Calculated properties

## Ga6IrRhBa2 in C2/m
r2SCAN results
EFG tensor eigenvalue V_zz for Ba: 4.72 ×10²¹ V/m²
electric field gradient asymmetry η at the barium nucleus: 0.67
abs(C_Q) for Ba: 26.9 MHz
highest-frequency Ba NQR line: 14.4 MHz
EFG tensor eigenvalue V_zz for Rh: -5.76 ×10²¹ V/m²
electric field gradient asymmetry η at the rhodium nucleus: 0.67

## Y2MgCu2 in C2/c
r2SCAN results
EFG tensor eigenvalue V_zz for Y: 3.09 ×10²¹ V/m²
electric field gradient asymmetry η at the yttrium nucleus: 0.90
EFG tensor eigenvalue V_zz for Mg: -0.80 ×10²¹ V/m²
electric field gradient asymmetry η at the magnesium nucleus: 0.63
abs(C_Q) for Mg: 3.86 MHz
highest-frequency Mg NQR line: 1.09 MHz

## In5Ni2La4 in P2/m
r2SCAN results
EFG tensor eigenvalue V_zz for Ni: 6.72 ×10²¹ V/m²
electric field gradient asymmetry η at the nickel nucleus: 0.37
abs(C_Q) for Ni: 26.3 MHz
highest-frequency Ni NQR line: 13.4 MHz

## C13H10BrN3O in P-1
r2SCAN+rVV10 results
EFG tensor eigenvalue V_zz for O: -11.6 ×10²¹ V/m²
electric field gradient asymmetry η at the oxygen nucleus: 0.89
abs(C_Q) for O: 7.18 MHz
highest-frequency O NQR line: 1.94 MHz
EFG tensor eigenvalue V_zz for Br: 76.1 ×10²¹ V/m²
electric field gradient asymmetry η at the bromine nucleus: 0.04

## post-aragonite SrCO3 in Pmmn
r2SCAN results
EFG tensor eigenvalue V_zz for Sr: 8.43 ×10²¹ V/m²
electric field gradient asymmetry η at the strontium nucleus: 0.43
abs(C_Q) for Sr: 62.2 MHz
highest-frequency Sr NQR line: 10.2 MHz
EFG tensor eigenvalue V_zz for C: 2.95 ×10²¹ V/m²
electric field gradient asymmetry η at the carbon nucleus: 0.01
experimental value: SrCO3 (Pnma): field gradient asymmetry 0.16 (for Sr, by nuclear magnetic resonance, on a powder), quadrupole coupling 8.4 MHz (for Sr, for ⁸⁷Sr, by nuclear magnetic resonance, on a powder)

## Zr4MnRu3 in P4/mmm
r2SCAN results
EFG tensor eigenvalue V_zz for Mn: 0.40 ×10²¹ V/m²
electric field gradient asymmetry η at the manganese nucleus: 0.00
abs(C_Q) for Mn: 3.18 MHz
highest-frequency Mn NQR line: 0.955 MHz

## InMnYTe3 in Pnma
r2SCAN+rVV10 results
EFG tensor eigenvalue V_zz for Y: 2.67 ×10²¹ V/m²
electric field gradient asymmetry η at the yttrium nucleus: 0.12
EFG tensor eigenvalue V_zz for Mn: -1.83 ×10²¹ V/m²
electric field gradient asymmetry η at the manganese nucleus: 0.30
abs(C_Q) for Mn: 14.6 MHz
highest-frequency Mn NQR line: 4.30 MHz

## LaRb2CsI6 in R3
r2SCAN+rVV10 results
EFG tensor eigenvalue V_zz for Cs: 4.03 ×10²¹ V/m²
electric field gradient asymmetry η at the cesium nucleus: 0.00
abs(C_Q) for Cs: 0.334 MHz
highest-frequency Cs NQR line: 0.072 MHz
EFG tensor eigenvalue V_zz for La: -0.78 ×10²¹ V/m²
electric field gradient asymmetry η at the lanthanum nucleus: 0.00

## Sn3Al3La2 in Pmmm
r2SCAN results
EFG tensor eigenvalue V_zz for La: 1.87 ×10²¹ V/m²
electric field gradient asymmetry η at the lanthanum nucleus: 0.77
abs(C_Q) for La: 9.32 MHz
highest-frequency La NQR line: 1.87 MHz

## Bi2CdBaCs2 in Pmc2_1
r2SCAN+rVV10 results
EFG tensor eigenvalue V_zz for Ba: 4.29 ×10²¹ V/m²
electric field gradient asymmetry η at the barium nucleus: 0.31
abs(C_Q) for Ba: 24.5 MHz
highest-frequency Ba NQR line: 12.4 MHz
EFG tensor eigenvalue V_zz for Cd: -3.70 ×10²¹ V/m²
electric field gradient asymmetry η at the cadmium nucleus: 0.76

## TaSr2TlO6 in P2_1/c
r2SCAN results
EFG tensor eigenvalue V_zz for Tl: -3.16 ×10²¹ V/m²
electric field gradient asymmetry η at the thallium nucleus: 0.99
EFG tensor eigenvalue V_zz for Sr: -4.76 ×10²¹ V/m²
electric field gradient asymmetry η at the strontium nucleus: 0.23
abs(C_Q) for Sr: 35.1 MHz
highest-frequency Sr NQR line: 5.82 MHz

## IrMnZnO6 in P-31c
r2SCAN+U results
EFG tensor eigenvalue V_zz for Zn: 0.43 ×10²¹ V/m²
electric field gradient asymmetry η at the zinc nucleus: 0.90
abs(C_Q) for Zn: 1.28 MHz
highest-frequency Zn NQR line: 0.345 MHz
EFG tensor eigenvalue V_zz for Mn: 1.11 ×10²¹ V/m²

## KTaSi3O9 in P-6c2
r2SCAN results
EFG tensor eigenvalue V_zz for K: 1.90 ×10²¹ V/m²
electric field gradient asymmetry η at the potassium nucleus: 0.00
abs(C_Q) for K: 2.77 MHz
highest-frequency K NQR line: 1.39 MHz
EFG tensor eigenvalue V_zz for Ta: -5.25 ×10²¹ V/m²
electric field gradient asymmetry η at the tantalum nucleus: 0.00

## InPdLu in P-62m
r2SCAN results
EFG tensor eigenvalue V_zz for Lu: 7.47 ×10²¹ V/m²
electric field gradient asymmetry η at the lutetium nucleus: 0.10
abs(C_Q) for Lu: 630 MHz
highest-frequency Lu NQR line: 135 MHz
EFG tensor eigenvalue V_zz for In: -6.76 ×10²¹ V/m²
electric field gradient asymmetry η at the indium nucleus: 0.98

## Cs2Na12S7 in P-3
r2SCAN results
EFG tensor eigenvalue V_zz for Cs: -3.58 ×10²¹ V/m²
electric field gradient asymmetry η at the cesium nucleus: 0.00
abs(C_Q) for Cs: 0.297 MHz
highest-frequency Cs NQR line: 0.064 MHz

## SnPtZr in P6_3mc
r2SCAN results
EFG tensor eigenvalue V_zz for Zr: 1.00 ×10²¹ V/m²
electric field gradient asymmetry η at the zirconium nucleus: 0.00
abs(C_Q) for Zr: 4.27 MHz
highest-frequency Zr NQR line: 1.28 MHz
EFG tensor eigenvalue V_zz for Sn: 9.95 ×10²¹ V/m²
electric field gradient asymmetry η at the tin nucleus: 0.00

## CsRbGeO2S in C2/m
r2SCAN results
EFG tensor eigenvalue V_zz for S: 16.2 ×10²¹ V/m²
electric field gradient asymmetry η at the sulfur nucleus: 0.15
abs(C_Q) for S: 27.1 MHz
highest-frequency S NQR line: 13.6 MHz

## ZrPd2Si in Cmcm
r2SCAN results
EFG tensor eigenvalue V_zz for Pd: 3.48 ×10²¹ V/m²
electric field gradient asymmetry η at the palladium nucleus: 0.83
abs(C_Q) for Pd: 55.5 MHz
highest-frequency Pd NQR line: 15.1 MHz
EFG tensor eigenvalue V_zz for Zr: 3.72 ×10²¹ V/m²
electric field gradient asymmetry η at the zirconium nucleus: 0.43

## CePbBa2O6 in P2_1/c
r2SCAN results
EFG tensor eigenvalue V_zz for Ba: -6.00 ×10²¹ V/m²
electric field gradient asymmetry η at the barium nucleus: 0.18
abs(C_Q) for Ba: 34.2 MHz
highest-frequency Ba NQR line: 17.2 MHz
EFG tensor eigenvalue V_zz for Pb: -1.37 ×10²¹ V/m²
electric field gradient asymmetry η at the lead nucleus: 0.89

## RhBiAs in P21/c
r2SCAN results
EFG tensor eigenvalue V_zz for As: -11.7 ×10²¹ V/m²
electric field gradient asymmetry η at the arsenic nucleus: 0.55
abs(C_Q) for As: 88.1 MHz
highest-frequency As NQR line: 46.2 MHz

## MgCrTeO6 in P-31c
r2SCAN results
EFG tensor eigenvalue V_zz for Mg: 0.56 ×10²¹ V/m²
electric field gradient asymmetry η at the magnesium nucleus: 0.00
abs(C_Q) for Mg: 2.70 MHz
highest-frequency Mg NQR line: 0.809 MHz
EFG tensor eigenvalue V_zz for Cr: 3.82 ×10²¹ V/m²
electric field gradient asymmetry η at the chromium nucleus: 0.00

## BiSn2Ti8 in C2/m
r2SCAN results
EFG tensor eigenvalue V_zz for Sn: 8.19 ×10²¹ V/m²
electric field gradient asymmetry η at the tin nucleus: 0.37
EFG tensor eigenvalue V_zz for Bi: -12.3 ×10²¹ V/m²
electric field gradient asymmetry η at the bismuth nucleus: 0.09
abs(C_Q) for Bi: 126 MHz
highest-frequency Bi NQR line: 20.9 MHz

## Ag6Au2Al in C2/m
r2SCAN results
EFG tensor eigenvalue V_zz for Al: 2.01 ×10²¹ V/m²
electric field gradient asymmetry η at the aluminum nucleus: 0.52
abs(C_Q) for Al: 7.11 MHz
highest-frequency Al NQR line: 2.03 MHz

## U2As in P2_1/m
r2SCAN results
EFG tensor eigenvalue V_zz for As: 3.31 ×10²¹ V/m²
electric field gradient asymmetry η at the arsenic nucleus: 0.86
abs(C_Q) for As: 24.9 MHz
highest-frequency As NQR line: 13.9 MHz

## AlIrTi4 in C2/m
r2SCAN results
EFG tensor eigenvalue V_zz for Al: -1.30 ×10²¹ V/m²
electric field gradient asymmetry η at the aluminum nucleus: 0.98
abs(C_Q) for Al: 4.62 MHz
highest-frequency Al NQR line: 1.23 MHz

## CaNiAl4 in Cmcm
r2SCAN results
EFG tensor eigenvalue V_zz for Ca: 2.08 ×10²¹ V/m²
electric field gradient asymmetry η at the calcium nucleus: 0.16
abs(C_Q) for Ca: 2.05 MHz
highest-frequency Ca NQR line: 0.438 MHz
EFG tensor eigenvalue V_zz for Ni: 1.54 ×10²¹ V/m²
electric field gradient asymmetry η at the nickel nucleus: 0.89

## C4H5ClN2O4 in P2_1/c
r2SCAN+rVV10 results
EFG tensor eigenvalue V_zz for Cl: 0.30 ×10²¹ V/m²
electric field gradient asymmetry η at the chlorine nucleus: 0.58
abs(C_Q) for Cl: 0.584 MHz
highest-frequency Cl NQR line: 0.308 MHz

## Sc2ZrInN in P4/mmm
r2SCAN results
EFG tensor eigenvalue V_zz for Sc: -6.88 ×10²¹ V/m²
electric field gradient asymmetry η at the scandium nucleus: 0.37
abs(C_Q) for Sc: 36.6 MHz
highest-frequency Sc NQR line: 7.73 MHz
EFG tensor eigenvalue V_zz for Zr: -17.5 ×10²¹ V/m²
electric field gradient asymmetry η at the zirconium nucleus: 0.00

## BiZrGe2O8 in I-4m2
r2SCAN results
EFG tensor eigenvalue V_zz for Bi: 10.5 ×10²¹ V/m²
electric field gradient asymmetry η at the bismuth nucleus: 0.00
abs(C_Q) for Bi: 107 MHz
highest-frequency Bi NQR line: 17.8 MHz
EFG tensor eigenvalue V_zz for Zr: 2.69 ×10²¹ V/m²
electric field gradient asymmetry η at the zirconium nucleus: 0.00

## Re2NaCsO8 in P-3m1
r2SCAN results
EFG tensor eigenvalue V_zz for Cs: -9.02 ×10²¹ V/m²
electric field gradient asymmetry η at the cesium nucleus: 0.00
abs(C_Q) for Cs: 0.748 MHz
highest-frequency Cs NQR line: 0.160 MHz
EFG tensor eigenvalue V_zz for Na: -0.194 ×10²¹ V/m²
electric field gradient asymmetry η at the sodium nucleus: 0.00

## ZrRh2Si2 in I4/mmm
r2SCAN results
EFG tensor eigenvalue V_zz for Si: 0.13 ×10²¹ V/m²
electric field gradient asymmetry η at the silicon nucleus: 0.00

## TaGdBa2O6 in Fm-3m
r2SCAN results
EFG tensor eigenvalue V_zz for Ba: 0.00 ×10²¹ V/m²
EFG tensor eigenvalue V_zz for Gd: 0.00 ×10²¹ V/m²
EFG tensor eigenvalue V_zz for Ta: 0.00 ×10²¹ V/m²
EFG tensor eigenvalue V_zz for O: -1.12 ×10²¹ V/m²
electric field gradient asymmetry η at the oxygen nucleus: 0.00
abs(C_Q) for O: 0.696 MHz